crystal  symmetry  case  experiment  functional  remark  atomic volume [A^3/atom]
Y3Ag  P4/mmm, tetragonal  -  -  optB86b-vdW  -  28
WMoO6  R3m, rhombohedral  -  -  AM05  -  14
RhFeNi2O6  R3, rhombohedral  R3 site ordering, fraction of unlike pairs = 75%  -  GGA-PBEsol  doubtful  9
LiLa2O3H  Immm  -  -  WC  -  12
BaSrMnTe3  Cmcm, orthorhombic  -  -  r²SCAN+rVV10  -  36
K2BaMo2O8  R-3m, rhombohedral  -  -  r²SCAN  -  17
ScRhZnAl  F-43m, cubic  -  -  r²SCAN  -  15
Zr2Ti2C3N  R-3m  -  -  PET-OMAD-S (machine-learned potential)  -  11
ScPdPt  Cmcm, orthorhombic  -  -  r²SCAN  -  17
NaAlSnSe4  I-4, tetragonal  -  -  SCAN  -  29
Li2CdSnS4  I-42m  +3% biaxial strain in the (001) plane  unstrained Li2CdSnS4 (Pmn21): volume 22.48 Å³/atom (296 K, diffraction)  GGA-PBEsol  -  22
ZrSnC2  P3m1  -  -  GGA-PBEsol  -  16
CdxZn1−xSe (x = 0.5)  P6_3mc, hexagonal  chemically disordered alloy  -  r²SCAN+rVV10  -  25
Rh3PtAl4  Pmmm  at 3 GPa  -  MACE-MPA-0 (machine-learned potential)  -  14
LiZrCu4  F-43m, cubic  -  -  r²SCAN  -  14
BaCuP  Cmcm, orthorhombic  -  -  r²SCAN+rVV10  -  28